Computed values

| Formula | Space group | Functional | Energy of formation [eV/atom] | measured |
|---|---|---|---|---|
| BaNiF4 | Cmc21 | r2SCAN+U | -3.27 | - |
| cubic ruthenium ditelluride | - | DFT (PBE) | -0.30 | formation enthalpy = -121.1 kJ/mol (powder, 298.15 K, Knudsen effusion mass spectrometry at 860-1030 K) |